Experimental results

compound, source, cell volume V
"Cu2FeSnS4 (stannite, I-42m, Z = 2)", experimental, "321.4 Å³, or 20.08 Å³ per atom"
"MnTe (α, NiAs type, P63/mmc, 4 atoms per cell, 298 K)", experimental, "99.95 Å³, or 24.99 Å³ per atom"
"CaMgSiO4 (Pnma, 28 atoms per cell, diffraction)", experimental, "341.6 Å³, or 12.20 Å³ per atom"
"C10H8Br2N2Zn (P-1, Z = 2, 191 K, diffraction)", experimental, "590.5 Å³, or 12.84 Å³ per atom"
"AlZr3 (L1_2, Pm-3m, 4 atoms per cell)", experimental, "83.45 Å³, or 20.86 Å³ per atom"
"CrSi2 (P6222, 9 atoms per cell, single crystal, XRD)", experimental, "108.2 Å³, or 12.02 Å³ per atom"
"Fe2Mo3O8 (kamiokite, P63mc, Z = 2)", experimental, "291.1 Å³, or 11.19 Å³ per atom"
"In6TeO12 (R-3, hexagonal axes, 57 atoms per cell, powder, cell quoted from ICSD 245526)", experimental, "694.2 Å³, or 12.18 Å³ per atom"
"RbMgPH12O10 (Pmn21, 50 atoms per cell, 293 K, diffraction)", experimental, "484.2 Å³, or 9.68 Å³ per atom"
"TlSr2CaCu2O7 (P4/mmm, 13 atoms per cell)", experimental, "174.3 Å³, or 13.41 Å³ per atom"
"Al5HO8 (P63mc, 28 atoms per cell, 299 K, neutron powder diffraction)", experimental, "236.2 Å³, or 8.44 Å³ per atom"
"Rb7Au5O2 (Immm, Z = 2, diffraction)", experimental, "882.8 Å³, or 31.53 Å³ per atom"
"Rb3CrF6 (cubic high-temperature form, Fm-3m, Z = 4)", experimental, "736.3 Å³, or 18.41 Å³ per atom"
"EuFe2As2 (tetragonal ThCr2Si2-type, I4/mmm, 10 atoms per cell, 300 K, X-ray diffraction)", experimental, "183.6 Å³, or 18.36 Å³ per atom"
"HfN (rock-salt, Fm-3m, 8 atoms per cell)", experimental, "93.58 Å³, or 11.70 Å³ per atom"
"NdCoAsO (tetragonal ZrCuSiAs-type (1111), P4/nmm, Z = 2, 5 K, synchrotron X-ray powder diffraction)", experimental, "131.4 Å³, or 16.43 Å³ per atom"
"Yb5Pb3 (P63/mcm, 16 atoms per cell, diffraction)", experimental, "521.8 Å³, or 32.61 Å³ per atom"
"MnFe2O4 (spinel, Fd-3m, Z = 8, 298 K)", experimental, "618.5 Å³, or 11.04 Å³ per atom"
"CuHgSBr (Pmma, Z = 4, diffraction)", experimental, "380.4 Å³, or 23.77 Å³ per atom"
"NaNbO3 (cubic perovskite, Pm-3m, 5 atoms per cell)", experimental, "61.58 Å³, or 12.32 Å³ per atom"
"CdGa2O4 (spinel, Fd-3m, 56 atoms per cell)", experimental, "633.8 Å³, or 11.32 Å³ per atom"
"MnS (wurtzite, P63mc, 4 atoms per cell, 298 K, X-ray diffraction)", experimental, "88.95 Å³, or 22.24 Å³ per atom"
"H7C5O4F (P21/c, Z = 4, 120 K, diffraction)", experimental, "614.9 Å³, or 9.04 Å³ per atom"
"CuH3C3S3BrN3 (Pa-3, 112 atoms per cell, 293 K, diffraction)", experimental, "1679 Å³, or 14.99 Å³ per atom"